{"formula": "CaSnSeO6", "sg": "P312", "xc": "PBEsol+D3(BJ)", "cell volume per atom [A^3/atom]": 13}
{"formula": "Ca2CuAuN", "sg": "P4/mmm", "xc": "r2SCAN+rVV10", "cell volume per atom [A^3/atom]": 18}
{"formula": "Ca2TeO5", "sg": "C2/c", "xc": "DFT-r2SCAN", "cell volume per atom [A^3/atom]": 13}
{"formula": "TiW2N3", "sg": "P6_3mc", "xc": "DFT-PBEsol", "cell volume per atom [A^3/atom]": 12}
{"formula": "W5Ag3", "sg": "Cmm2", "xc": "EAM (force field)", "cell volume per atom [A^3/atom]": 17}
{"formula": "Sc4BiSb3S4", "sg": "I4mm", "xc": "PET-OMat-S (machine-learned potential)", "cell volume per atom [A^3/atom]": 23}
{"formula": "Mo2IrRh", "sg": "Cmmm", "xc": "HISS", "cell volume per atom [A^3/atom]": 14}
{"formula": "ZrRuRhGa", "sg": "F-43m", "xc": "WC", "cell volume per atom [A^3/atom]": 15}
{"formula": "rhombohedral lanthanum ferrite", "xc": "DFT (LDA)", "remark": "doubtful", "cell volume per atom [A^3/atom]": 11, "measured": "LaFeO3 (Pnma): volume = 12.14 Å³/atom (275 K, diffraction)"}
{"formula": "V15Mo", "sg": "Cmmm", "xc": "DFT-r2SCAN", "cell volume per atom [A^3/atom]": 14}
{"formula": "ordered Sc0.5In0.5WN3", "sg": "Pm", "case": "-1% (100) biaxial strain", "xc": "vdW-DF3-opt2", "cell volume per atom [A^3/atom]": 14}
{"formula": "MgSnO3", "sg": "Amm2", "xc": "DFT-HSE06", "cell volume per atom [A^3/atom]": 17}
{"formula": "CuPS3", "sg": "P4_2/mnm", "case": "+2.4% strain applied along the [001] axis", "xc": "DFT-r2SCAN", "cell volume per atom [A^3/atom]": 21}
{"formula": "Zn3In2F8", "sg": "R-3m", "xc": "DFT-r2SCAN", "cell volume per atom [A^3/atom]": 18}
{"formula": "LaAg8Ga4", "sg": "I4/mmm", "xc": "DFT-r2SCAN", "cell volume per atom [A^3/atom]": 18}
{"formula": "ScLiO2", "sg": "P63/mmc", "xc": "MS0", "cell volume per atom [A^3/atom]": 13}